DFT results

Task: estimate the PBEsol+DMFT result for ScCo2Sn (space group P4/mmm, tetragonal) (P4/mmm ordering, 33% unlike pairs).
Answer: linear specific heat coefficient γ 9.528 mJ/(mol K²)

Q: What does PBEsol+DMFT give for Ta3TiCr2Pt2 (space group I4mm, tetragonal)?
A: The linear specific heat coefficient γ is 15.088 mJ/(mol K²).

Q: What does r2SCAN give for Cu5Zn8 with Ni substituted for 2 of the 10 Cu atoms?
A: The ΔV/V on formation from the elements is -3.75 %, the formation energy relative to the pure elements is -0.143 eV/atom and the energy with respect to the most stable combination of other phases is 0.0015 eV/atom.

Q: What does r²SCAN+rVV10, harmonic, at constant volume give for CdInAsS (space group R3m, rhombohedral)?
A: The harmonic phonon specific heat Cph at 298 K using the r2SCAN functional is 94.0 J/(mol K).

Task: estimate the r2SCAN result for GdYV2O8 (space group I-4m2, tetragonal).
Answer: constant-volume heat capacity (Cv, 50 K) 35 J/(mol K), constant-volume heat capacity (Cv, 100 K) 102 J/(mol K), constant-volume heat capacity (Cv, 200 K) 181 J/(mol K), constant-volume heat capacity (Cv, 298 K) 222 J/(mol K), constant-volume heat capacity (Cv, 600 K) 272 J/(mol K) and constant-volume heat capacity (Cv, 1000 K) 288 J/(mol K)

Task: estimate the PBEsol+DMFT result for Co2IrNi (space group P4/mmm, tetragonal).
Answer: linear specific heat coefficient γ 45.00 mJ/(mol K²)

Task: estimate the r2SCAN result for SrSn (space group Cmcm, orthorhombic).
Answer: energy above the ground-state hull 14 meV per atom, cohesive energy 3.31 eV per atom, total density of states (TDOS) at EF 0.38 per eV per atom, Sommerfeld constant without mass enhancement 1.82 mJ/(mol K²), density 4.91 g/cm^3 and formation energy with SOC -0.783 eV per atom
Experiment gives SrSn (CrB type, Cmcm) a density of 5.02 g/cm³ (X-ray diffraction).

Q: What does r2SCAN give for Ni15InAl4 (space group P4/mmm, tetragonal)?
A: The energy above the ground-state hull is 19 meV per atom, the cohesive energy is 4.67 eV per atom, the total density of states (TDOS) at EF is 0.54 per eV per atom, the Sommerfeld constant without mass enhancement is 25.6 mJ/(mol K²) and the density is 8.11 g/cm^3.

Q: What does r²SCAN+rVV10 give for RbAg2ZrBr8 (space group P-1, triclinic)?
A: The energy above the ground-state hull is 51 meV per atom, the cohesive energy is 3.21 eV per atom, the total density of states (TDOS) at EF is 0.19 per eV per atom, the Sommerfeld constant without mass enhancement is 5.5 mJ/(mol K²) and the density is 4.58 g/cm^3.

Task: estimate the a learned potential, quasi-harmonic to first order, at constant pressure, without any electrons' part, on a structure that the potential relaxed and DFT didn't result for Fe13Ge2 (space group C2/m, monoclinic).
Answer: heat capacity at constant pressure at 300 K by a learned potential 346 J/(mol K)

Task: estimate the r²SCAN, harmonic result for LiO2 (space group R-3m).
Answer: r2SCAN phonon entropy Sph(298 K) 57.0 J/(mol K), highest Γ-point phonon frequency without LO-TO splitting (r2SCAN) 1283 1/cm, frequency of the leading phonon instability in r²SCAN (negative, 0 if no mode is unstable) 0 1/cm, lowest Γ-point optical phonon frequency (r2SCAN, negative if imaginary) 307 1/cm, r²SCAN mean phonon frequency 373 1/cm and phonon zero-point energy computed with the r2SCAN functional 69.3 meV per atom

Q: What does r²SCAN, harmonic give for LiHoMgWN4 (space group Pc, monoclinic)?
A: The high-to-low edge ratio of the lowest-lying vibrational band gap at the r2SCAN level (1 if no gap opens) is 1.02, the phonon zero-point energy computed with the r2SCAN functional is 72.9 meV per atom and the r2SCAN phonon entropy Sph(298 K) is 149.6 J/(mol K).

Q: What does PBEsol+DMFT give for infinite-layer CaCuO2 (+3% (100) biaxial strain, out-of-plane dimension fixed)?
A: The linear specific heat coefficient γ is 4.356 mJ/(mol K²).

Task: estimate the r2SCAN result for ThCr2Si2-type KNi2Se2 (space group I4/mmm, tetragonal).
Answer: energy above the ground-state hull 39 meV per atom, cohesive energy 3.67 eV per atom, total density of states (TDOS) at EF 0.55 per eV per atom, Sommerfeld constant without mass enhancement 6.45 mJ/(mol K²) and density 5.18 g/cm^3
In experiments on it, the Sommerfeld coefficient is 44 mJ/(mol K²) (with a mass enhanced only at low temperatures, from 2 to 10 K, by heat capacity, on a powder).

Task: estimate the r2SCAN result for RbHfF5 (space group Cmce, orthorhombic).
Answer: vib. entropy (50 K) 25.2 J/(mol K), vib. entropy (100 K) 66.5 J/(mol K), vib. entropy (200 K) 140.0 J/(mol K), vib. entropy (298 K) 196.0 J/(mol K), vib. entropy (600 K) 307.3 J/(mol K) and vib. entropy (1000 K) 394.1 J/(mol K)

Q: What does r2SCAN give for AgZn5Ga4 (space group R-3m, rhombohedral)?
A: The energy above the ground-state hull is 81 meV per atom, the cohesive energy is 2.10 eV per atom, the total density of states (TDOS) at EF is 0.25 per eV per atom, the Sommerfeld constant without mass enhancement is 6.0 mJ/(mol K²) and the density is 7.41 g/cm^3.

Q: What does r²SCAN+DMFT at 600 K with a fixed double counting give for AuBe5-type ZrNi5?
A: The smaller of the magnetic-ion shares of the valence and conduction band edge states in DMFT, taken as 0 when no gap exists or a wide band sets it is 0.00 % and the electronic heat capacity coefficient by DMFT is 26.88 mJ/(mol K²).
When it is measured, the Sommerfeld coefficient is 34.5 mJ/(mol K²) (AuBe5 type).

Task: estimate the r2SCAN result for PdGaF6 (space group P-1).
Answer: vib. entropy (50 K) 11.2 J/(mol K), vib. entropy (100 K) 44.8 J/(mol K), vib. entropy (200 K) 119.2 J/(mol K), vib. entropy (298 K) 180.0 J/(mol K), vib. entropy (600 K) 304.8 J/(mol K) and vib. entropy (1000 K) 404.0 J/(mol K)

Q: What does PBEsol+DMFT give for Sc2Mn4SiGeC2 (space group Amm2, orthorhombic) ([100]–[001] shear strain: +2.25%)?
A: The linear specific heat coefficient γ is 84.76 mJ/(mol K²).

Q: What does PBEsol+DMFT give for a film with its surfaces parallel to the (101) planes of TiHg (roughly 14 Å in thickness, outermost Hg sites occupied by Pd)?
A: The linear specific heat coefficient γ is 13.630 mJ/(mol K²).

Task: estimate the r2SCAN result for LaZnGa2 (space group Pnma).
Answer: energy above the ground-state hull 39 meV per atom, cohesive energy 3.41 eV per atom, total density of states (TDOS) at EF 0.37 per eV per atom, Sommerfeld constant without mass enhancement 3.48 mJ/(mol K²) and density 6.70 g/cm^3

Task: estimate the PBEsol+DMFT result for orthorhombic LaTiO3 (space group Pnma, orthorhombic).
Answer: linear specific heat coefficient γ 12.870 mJ/(mol K²)

Task: estimate the r2SCAN result for Sc4NiCu (space group F-43m, cubic).
Answer: energy above the ground-state hull 12 meV per atom, cohesive energy 4.37 eV per atom, total density of states (TDOS) at EF 0.94 per eV per atom, Sommerfeld constant without mass enhancement 13.32 mJ/(mol K²) and density 4.41 g/cm^3

Q: What does r²SCAN, harmonic, at constant volume give for TlPb2 (space group P-3m1, trigonal)?
A: The harmonic phonon specific heat Cph at 298 K using the r2SCAN functional is 74.4 J/(mol K).

Q: What does r2SCAN give for Ti2PdC (space group P63/mmc)?
A: The energy above the ground-state hull is 46 meV per atom, the cohesive energy is 6.03 eV per atom, the total density of states (TDOS) at EF is 0.84 per eV per atom, the Sommerfeld constant without mass enhancement is 7.96 mJ/(mol K²) and the density is 6.80 g/cm^3.

Q: What does r2SCAN give for PbGe(PO4)2 (space group C2/c, monoclinic)?
A: The constant-volume heat capacity (Cv, 50 K) is 36 J/(mol K), the constant-volume heat capacity (Cv, 100 K) is 80 J/(mol K), the constant-volume heat capacity (Cv, 200 K) is 151 J/(mol K), the constant-volume heat capacity (Cv, 298 K) is 196 J/(mol K), the constant-volume heat capacity (Cv, 600 K) is 258 J/(mol K) and the constant-volume heat capacity (Cv, 1000 K) is 282 J/(mol K).

Q: What does r2SCAN give for La2Ir4CuSn3 (space group P-4m2, tetragonal)?
A: The energy above the ground-state hull is 61 meV per atom, the cohesive energy is 5.57 eV per atom, the total density of states (TDOS) at EF is 0.51 per eV per atom, the Sommerfeld constant without mass enhancement is 12.1 mJ/(mol K²), the density is 11.6 g/cm^3 and the formation energy with SOC is -0.551 eV per atom.

Q: What does PBEsol+DMFT give for Zr2RuCo (space group R-3m, rhombohedral) (remark: not the ground state)?
A: The linear specific heat coefficient γ is 17.952 mJ/(mol K²).

Q: What does r2SCAN give for VMnGe (space group P-62m, hexagonal)?
A: The energy above the ground-state hull is 29 meV per atom, the cohesive energy is 4.20 eV per atom, the total density of states (TDOS) at EF is 0.46 per eV per atom, the Sommerfeld constant without mass enhancement is 3.24 mJ/(mol K²) and the density is 6.95 g/cm^3.

Q: What does r2SCAN give for Fe3Zn (space group P2/m, monoclinic)?
A: The energy above the ground-state hull is 22 meV per atom, the cohesive energy is 3.86 eV per atom, the total density of states (TDOS) at EF is 0.55 per eV per atom, the Sommerfeld constant without mass enhancement is 5.24 mJ/(mol K²) and the density is 7.99 g/cm^3.

Q: What does r2SCAN give for CrFeB2 (space group Pmc21, orthorhombic)?
A: The energy above the ground-state hull is 13 meV per atom, the cohesive energy is 5.47 eV per atom, the total density of states (TDOS) at EF is 0.42 per eV per atom, the Sommerfeld constant without mass enhancement is 4.00 mJ/(mol K²) and the density is 6.44 g/cm^3.

Task: estimate the r²SCAN+rVV10 result for a-(Ta2O5)0.702(HfO2)0.246(Al2O3)0.053 (remark: a learned potential made the glass).
Answer: vibrational entropy at 300 K 2.44 k_B per atom and zero-point vibrational energy 72.3 meV per atom